Crystal	Symmetry	Case	Theory	Remark	Result	lab value
rhombohedral As₁₂Sn₃Sr₁₄	R3	-	r²SCAN and r²SCAN+rVV10	signs depend on the cell's orientation	33 component of the linear electro-optic tensor r -1.90 pm/V; 51 component of the linear electro-optic tensor r 1.65 pm/V; 22 component of the linear electro-optic tensor r 1.28 pm/V; 13 component of the linear electro-optic tensor r 1.18 pm/V; 11 component of the linear electro-optic tensor r 0.62 pm/V; 41 component of the linear electro-optic tensor r -0.42 pm/V	-
orthorhombic HfMoSi	Pnma	-	r2SCAN	-	Bader partial charge averaged over Hf sites 1.46 e; Bader partial charge averaged over Mo sites -0.17 e; Bader partial charge averaged over Si sites -1.29 e	-
tetragonal As₃In₅P₂	I-4m2	-	r²SCAN-L	-	theoretical lowest direct bandgap 0.243 eV	As3In5P2 (alloy, F-43m): band gap 0.79 eV (film, 77 K, photoluminescence)
In₄Se₃(100)/SrTiO₃(100) heterostructure	-	-	r²SCAN+rVV10 with HSE06 band edges	-	barrier height for holes going from the film to the substrate 2.08 eV; barrier height for electrons going from the substrate to the film -0.633 eV	-
hexagonal Ca₅Ir₃O₁₂	P-62m	-	r2SCAN	-	spin-orbit-corrected cohesive energy E_coh 5.36 eV/atom	-
rutile GeO₂	-	Al interstitial migration, q = +3	RPA+ on r²SCAN's orbitals	this method missed its lab check	barrier height for migration in the [0 0 1] direction 0.54 eV	-
hexagonal AsRuV	P-62m	-	HSE06	-	theoretical energy gap 0.00 eV	-
rhombohedral Mg₂S₂Te₃Zn₃	R3m	-	r2SCAN	-	theoretical energy gap 1.14 eV	-
monoclinic As₂Ba₄ClI	P2/m	-	r²SCAN+rVV10	-	hole mass along the b-axis 1.2 m_0; effective mass of holes in a direction inclined at 9° to [101] 9.7 m_0; effective mass of holes in a direction inclined at 8° to [10−1] 38 m_0	-
orthorhombic NaP₂S₆Sc	Fdd2	-	r2SCAN	signs depend on the cell's orientation	e15 component of the piezoelectric stress tensor -0.03 C m⁻²; e24 component of the piezoelectric stress tensor 0.05 C m⁻²; e31 component of the piezoelectric stress tensor -0.06 C m⁻²; e32 component of the piezoelectric stress tensor 0.04 C m⁻²; e33 component of the piezoelectric stress tensor -0.04 C m⁻²	-
orthorhombic Ge₆Ni₆Tm	Immm	-	r²SCAN, for the best-conducting or the mean polarisation	above a zero of ε1 at 1.73 eV that is too damped to count	energy of the first plasmon for the polarisation of highest conductivity or averaged over polarisations 18.29 eV	-
Ca2Mg	Cmcm	-	r2SCAN	-	mean Ca Bader volume 22.9 Å³; mean Mg Bader volume 53.1 Å³	-
orthorhombic Bi₃CdCsMg₃	Pmm2	-	PBEsol	-	average volume per atom 32.8 Å^3/atom	-
cubic BaGe₂	P4₃32	-	r2SCAN	-	absolute value of the nuclear quadrupole coupling constant of germanium 55.6 MHz; highest Ge NQR frequency 9.27 MHz	-
monoclinic ZrO₂(110) with a RbHoSe₂(10-14) overlayer	-	-	r²SCAN+rVV10	-	ideal work of separation (W_sep) 0.716 J/m²; shortest nearest-neighbor distance across the interface 2.20 angstrom; dipole potential step across the interface 0.138 eV	-
InPS2Se2	P1	-	PBEsol	-	wavenumber of the lowest-lying optical phonon at the Brillouin zone centre (negative if imaginary) 60.21 1/cm; direction-averaged optical dielectric constant 7.000; directionally averaged long-wavelength refractive index 2.646	-